Computed values

PBEsol gives V$_2$ZrN$_3$ (R32) a cell volume per atom of 9.5 Å³/atom.
r2SCAN gives Sr2Mg2HfScPt4 (C222) a cell volume per atom of 22.4 Å³/atom.
r2SCAN+rVV10 gives InMoO4(O2) (P21/m) a cell volume per atom of 16.2 Å³/atom.
r2SCAN predicts that rutile molybdenum dioxide (P4$_2$/mnm) has a cell volume per atom of 11.5 Å³/atom. Experiment gives MoO2 (P42/mnm) a volume of 11.02 Å³/atom (diffraction).
r2SCAN+U gives LiCrF4 (I41md) a cell volume per atom of 10.4 Å³/atom.
r2SCAN+U+rVV10 gives Mn$_3$AgI$_8$ (C2/m) a cell volume per atom of 33.6 Å³/atom.
r2SCAN+U+rVV10 predicts that Zn2CoBr6 (Ibam) has a cell volume per atom of 30.2 Å³/atom.
r2SCAN gives LuNaTe$_2$ (R-3m) a cell volume per atom of 30.7 Å³/atom.
r2SCAN predicts that MnNiRhSn (F-43m) has a cell volume per atom of 14.7 Å³/atom.
r2SCAN+SOC predicts that AgPt (Pmmn) has a cell volume per atom of 16.2 Å³/atom.
HSE06 predicts that CaFeSi2O6 (C2/c) has a cell volume per atom of 11.4 Å³/atom. Experiment gives CaFeSi2O6 (C2/c) a volume of 11.27 Å³/atom (298 K, diffraction).
PBEsol gives CdPbSTe (R3m) a cell volume per atom of 26.2 Å³/atom.
PBEsol predicts that zirconium silicon sulfide (P4/nmm) has a cell volume per atom of 16.6 Å³/atom. When it is measured, the volume is 16.86 Å³/atom (diffraction).
rVV10 predicts that Sn$_3$HfS$_3$Se$_5$ (P3m1) (ε_[11-20] = +1%, uniaxial) has a cell volume per atom of 25.6 Å³/atom.
PET-OMat-S+D3(BJ) (machine-learned potential) gives Sb$_4$Se$_3$ (R-3m) (under 2 GPa pressure) a cell volume per atom of 26.1 Å³/atom.
GAM gives NiIr$_5$ (P4/mmm) a cell volume per atom of 13.8 Å³/atom.
r2SCAN predicts that Co$_2$LaSiP (I4mm) has a cell volume per atom of 15.8 Å³/atom.
PBEsol predicts that Cu$_2$Ru (Cmcm) has a cell volume per atom of 12.2 Å³/atom.
r2SCAN predicts that CrMn$_4$Si$_3$ (I4/mcm) (remark: doubtful) has a cell volume per atom of 12.3 Å³/atom.
r2SCAN gives RbMg3Al8 (P3m1) a cell volume per atom of 24.2 Å³/atom.
r2SCAN predicts that Cu$_2$CmO$_4$ (I4$_1$/a) has a cell volume per atom of 11.4 Å³/atom.
mBEEF gives InAl$_2$YO$_6$ (R-3) a cell volume per atom of 12.1 Å³/atom.
HSE06 predicts that aluminium arsenate (I-4) has a cell volume per atom of 16.9 Å³/atom. In experiments on AlAsO4 (P3121), the volume is 13.63 Å³/atom (293 K, diffraction).
r2SCAN predicts that RhNiCa$_2$N$_2$ (Pmmm) has a cell volume per atom of 15.4 Å³/atom.
r2SCAN gives InSn$_3$O (Pm-3m) a cell volume per atom of 23.1 Å³/atom.
r2SCAN+SOC gives CsGeSbI$_6$ (P312) a cell volume per atom of 50.8 Å³/atom.
r2SCAN predicts that Ga$_5$Ge$_2$ (P2$_1$/c) has a cell volume per atom of 22.9 Å³/atom.
r2SCAN predicts that Zr2Hf2S7Se (Cm) (at 2 GPa) has a cell volume per atom of 22.8 Å³/atom.
PBEsol+U predicts that Zn$_2$CdBeO$_4$ (R3m) has a cell volume per atom of 10.8 Å³/atom.
r2SCAN+U predicts that NpLiNa$_2$O$_4$ (P2/m) has a cell volume per atom of 12.5 Å³/atom.
r2SCAN+rVV10 predicts that GeTeS (P21/c) has a cell volume per atom of 28.8 Å³/atom.
PET-OMat-S (machine-learned potential) predicts that Ti$_3$TaCN$_3$ (P4mm) has a cell volume per atom of 10.1 Å³/atom.